crystal; space group; system; theory; remark; result; lab value
S3SeW2; Cm; (100)-plane biaxial strain: +2.4%; rev-vdW-DF2; -; V/N 19.3 Å³ per atom; -
HfFeSn; P-62m; -; r²SCAN; -; D(EF) with spin-orbit interaction 0.36 per eV per atom; -
jeremejevite Al6B5F3O15(0001); -; BO3-terminated, with 3 Al beneath, from the bulk band edges; r²SCAN; -; surface electron affinity (EA) 1.34 eV; -
MoS3SeW; P-6m2; -; r²SCAN+rVV10 and r²SCAN; -; "Frohlich coupling strength for holes 0.014; h⁺ polaron binding energy 0.55 meV; polaron-renormalised hole mass 0.74 m0"; -
m-HfO2; -; Hf-site Zr paired with Hf-site Sn; PBE0; -; (0/-2) CTL above the VBM 4.91 eV; -
ScGaN2; Amm2; on the lattice of ScInN2; r²SCAN; -; calculated Eg^dir 0.480 eV; -
FeH7Na3; P4_2/mnm; -; r²SCAN; -; "electron mass m* in the basal (ab) plane 0.86 m0; electron effective mass along c 1.9 m0"; -
AsBaO6Te; P312; -; r²SCAN; -; "interband ε2 at 0.5 eV 0.00; interband ε2 at 0.75 eV 0.00; interband ε2 at 1 eV 0.00; interband ε2 at 1.25 eV 0.00; interband ε2 at 1.5 eV 0.00; interband ε2 at 2 eV 0.00"; -
Au3C3Ta4V2; C2/c; -; r²SCAN; -; calculated VBM–CBM gap 0.00 eV; -
AsIr4La2P3; P-4m2; -; r²SCAN; -; worst-axis ρ0λ 39.7 ×10⁻¹⁶ Ω m²; -
L12 FePt3; Pm-3m; -; revPBE; -; "Fe spin moment 3.36 μB; Pt spin moment 0.00 μB"; ordered moment 3.3 μB (for Fe, neutron diffraction)
HfPd3Zr; C2/m; -; r²SCAN; -; "number of electrons in occupied 5d states per Hf atom 2.9; centroid of the occupied Hf 5d PDOS (EF = 0) -2.83 eV; number of electrons in occupied 4d states per Zr atom 2.9; centroid of the occupied Zr 4d PDOS (EF = 0) -2.52 eV; number of electrons in occupied 4d states per Pd atom 9.2; centroid of the occupied Pd 4d PDOS (EF = 0) -3.71 eV"; -
Ag8In3La; P3m1; -; r²SCAN; -; "CIE L* 89; a* 0.00; CIELAB yellow-blue coordinate b* 2; CIELAB chroma C* 2"; -
CsFe2PdBr8; P1; -; r²SCAN+U+rVV10; -; net magnetization 0.58 μ_B/atom; -
tetragonal NbAs (103)/rhombohedral Ba3As2O8 (01-12) interface; -; -; r²SCAN+rVV10; -; "minimum interfacial distance 2.08 Å; potential step due to the interface dipole 1.53 eV"; -
cinnabar (HgS); P3_221; (10-10)-plane biaxial strain: -1.5%; r²SCAN+D3(BJ); doubtful: two programs disagree under rev-vdW-DF2; calculated VBM–CBM gap 1.60 eV; unstrained HgS (α (cinnabar, hexagonal), P3121): band gap 2.0 eV